[HSE06] MgCo2P2 (I4/mmm): volume = 12.3 Å^3/atom
[r²SCAN] orthorhombic SnTi3: volume = 18.1 Å^3/atom
[r²SCAN] Ir6Si4Y (#187): volume = 14.7 Å^3/atom
[PBEsol] ordered Ge0.25Si0.75 (#63), -0.75% (001) biaxial strain: volume = 20.4 Å^3/atom
[r²SCAN] Au2FeNi (#99): volume = 14.6 Å^3/atom
[SevenNet-0 (machine-learned potential)] C2HfTa (#160): volume = 12.1 Å^3/atom
[MACE-MPA-0+D3(BJ) (machine-learned potential)] quartz-type germanium dioxide, uniaxially strained by +1.6% along [1-100]: volume = 13.9 Å^3/atom; vs measured: unstrained GeO2 (P3121): volume = 13.54 Å³/atom (298 K, diffraction)
[r²SCAN] AlNb0.1Ta0.9O4 (C2/m), random alloy: volume = 11.8 Å^3/atom
[HISS] Bi2CeLi3 (#164), -1.5% (10-10) biaxial strain: volume = 23.6 Å^3/atom; vs measured: unstrained Bi2CeLi3 (P-3m1): volume = 23.63 Å³/atom (200 K, diffraction)
[r²SCAN] HfMo4Nb (#216): volume = 17.5 Å^3/atom
[r²SCAN] AlAu3O4 (#2): volume = 12.9 Å^3/atom
[r²SCAN+D3(BJ)] Hf2S4Se2Sn (#156): volume = 23.6 Å^3/atom
[EAM (force field)] Ag2Cu3 (R-3m): volume = 14.4 Å^3/atom
[PET-OMat-S (machine-learned potential)] Li6OTe2 (#164): volume = 16.5 Å^3/atom
[r²SCAN+rVV10] At3Ba6BiSe2 (#12): volume = 42.2 Å^3/atom
[LDA] Ag7Sn (#225), +1.5% (111) biaxial strain: volume = 17.0 Å^3/atom
[r²SCAN] Sr(Rh1−xIrx)2 (x = 0.25) (#227), chemically disordered alloy: volume = 19.0 Å^3/atom
[r²SCAN+rVV10] NOPZr2 (#62): volume = 14.4 Å^3/atom
[r²SCAN] AuMo2 (#139), under an applied pressure of 10 GPa: volume = 15.5 Å^3/atom
[r²SCAN+U] AsFeNi2O6 (#146): volume = 9.7 Å^3/atom
[SCAN+rVV10] Mn2B2Si (Cmmm), -2.4% biaxial strain in the (001) plane: volume = 8.0 Å^3/atom
[r²SCAN] Ag5BiO4 (#14): volume = 16.5 Å^3/atom; vs measured: volume = 16.38 Å³/atom (diffraction)
[r²SCAN+rVV10] Bi2Se5Sn2 (#164): volume = 28.1 Å^3/atom
[r²SCAN] La2MnN3 (Immm): volume = 15.2 Å^3/atom
[r²SCAN] perovskite sodium magnesium hydride: volume = 11.0 Å^3/atom; vs measured: volume = 11.39 Å³/atom (diffraction)
[LDA] AlAs3NSb3 (#8), -1.5% (001) biaxial strain: volume = 23.3 Å^3/atom
[PBEsol] ilmenite-type zinc metagermanate: volume = 9.9 Å^3/atom
[r²SCAN] AlAu4Ga2La (#166): volume = 19.6 Å^3/atom
[r²SCAN] EuF8HfLi2 (#82): volume = 12.1 Å^3/atom
[r²SCAN] carbon dioxide (#20): volume = 7.9 Å^3/atom; vs measured: CO2 (Pa-3): volume = 14.82 Å³/atom (150 K, diffraction)
[HSEsol] BaSb2Te4 (#62), non-spin-polarized: volume = 34.1 Å^3/atom
[r²SCAN] Hf2TiPd4P4 (Pm): volume = 16.1 Å^3/atom